First-principles data

* RbBiZnO$_3$ in P2$_1$/m: r²SCAN + spin-orbit coupling spin-orbit-induced spin splitting in the valence band 0.00 meV, α (VB spin splitting) 0.00 eV Å, conduction band spin-splitting energy 0.00 meV, conduction band spin splitting parameter α$_c$ 0.00 eV Å
* SrAl$_2$Se$_4$ in I422: TASK average electron effective mass 0.41 m₀
* Y$_3$PO$_3$ in C2/m: r²SCAN + spin-orbit coupling Seebeck coefficient along the maximum-conductivity direction at zero doping and T = 900 K 989 uV/K, S (undoped, second-best conducting axis, 900 K) -893 uV/K
* V$_2$SiMoC$_4$ in P3m1: PBEsol (remark: without LO-TO splitting) highest phonon wavenumber at q = 0 (without LO–TO splitting) 738 1/cm
* Sb2TeBr in R-3m: r²SCAN+rVV10 theoretical electronic band gap 0.14 eV
* MnCoAs in P-62m: r2SCAN C$_{11}$ 215 GPa, C$_{12}$ 70.4 GPa, C$_{13}$ 102 GPa, C$_{33}$ 233 GPa, C$_{44}$ 56.7 GPa
* InGaS$_3$ in P6$_1$: WC theoretical electronic band gap 2.04 eV [measured: band gap = 2.73 eV (imaging spectroscopic ellipsometry)]
* Y$_9$C in Cmcm: r2SCAN volume 30.6 Å³/atom
* LaNiPt in P-6m2: r2SCAN ρλ along the worst axis 29.4 ×10⁻¹⁶ Ω m²
* YBi$_2$RuO$_8$ in Cmmm: r2SCAN (remark: metallic, and in good metals electrons carry most of the heat) ratio of bulk to shear moduli (K/G) 2.25, P-wave velocity V$_P$ 5.55 km/s, transverse acoustic velocity 2.93 km/s, average sound velocity 3.27 km/s, Debye temperature 406 K, amorphous limit of the lattice thermal conductivity 1.1 W/(m K)
* Sc3IrIn3Sn2 in P-62m: r2SCAN imaginary dielectric function ε$_2$ (interband only) at 0.5 eV 10, imaginary dielectric function ε$_2$ (interband only) at 0.75 eV 8.7, imaginary dielectric function ε$_2$ (interband only) at 1 eV 15, imaginary dielectric function ε$_2$ (interband only) at 1.25 eV 19, imaginary dielectric function ε$_2$ (interband only) at 1.5 eV 23, imaginary dielectric function ε$_2$ (interband only) at 2 eV 18
* YCoIrGe$_2$ in I-4m2: r2SCAN V$_{zz}$ at the Y nucleus -3.41 ×10²¹ V/m², η$_Q$(Y) 0.01, V$_{zz}$ at the Co nucleus -3.12 ×10²¹ V/m², η$_Q$(Co) 0.05, magnitude of the Co quadrupole coupling constant 31.6 MHz, highest NQR transition frequency for Co 6.78 MHz
* Ca$_2$Au$_4$Al$_5$ in Fmmm: r2SCAN ρλ along the worst axis 32.4 ×10⁻¹⁶ Ω m²
* Ta3VMo8 in Immm: r2SCAN DOS(E$_F$) (with SOC) 0.43 per eV per atom
* LaSiBO$_5$ in Pc: HSE06 magnetic moment per atom 0.00 μB per atom
* InGaTe$_3$ in P2$_1$/m: MACE-MPA-0+D3(BJ) (machine-learned potential) volume 32.6 Å³/atom
* BaP4Te2 in Pnma, at 600 K: r²SCAN+rVV10 κ-weighted median phonon group velocity for transport along the least conductive direction 1.3 km/s, median lifetime of heat-carrying phonons along the direction of lowest thermal conductivity 6.2 ps
* (NH$_4$)$_2$NaInF$_6$ in Fm-3m, (1 1 0) face, 2 F termination above 2 H: r2SCAN shift of the outer F atoms toward the vacuum, relative to the slab midplane -0.19 Å
* Y$_3$Bi$_2$Te in I4/mmm: r2SCAN magnetic moment per atom 0.00 μB per atom
* PaI$_4$Cl in I4/m: HSE06 theoretical electronic band gap 2.24 eV
* cubic CdS(100) deposited on tetragonal InGaAs$_2$(001) [zincblende (100)], fit 4: HSE06 (remark: not checked against measurements) ΔE$_v$ (film relative to the substrate) -1.17 eV, ΔE$_c$ (film relative to the substrate) 0.35 eV
* Sn3Pb2Si3 in P3m1: r²SCAN+rVV10 volume 30.1 Å³/atom
* Zn$_3$BeSe$_4$ in P-43m: r2SCAN energy separation between the two highest valence bands 0.00 eV
* Cs$_2$ZnO$_2$ in I4/mmm, ion: Cu, by: interstitial, directions: 1: r²SCAN+rVV10 (on a learned potential's structures, which DFT didn't relax again where its forces were small, with any size correction from that potential's own relaxations) diffusion barrier of interstitial copper along the most favourable path 1.14 eV